The measured electron affinity of Ru is 1.05 eV. Rh's electron affinity is 1.14 eV. For Pd, the electron affinity is 0.56 eV. The electron affinity of the Ag atom is 1.30 eV.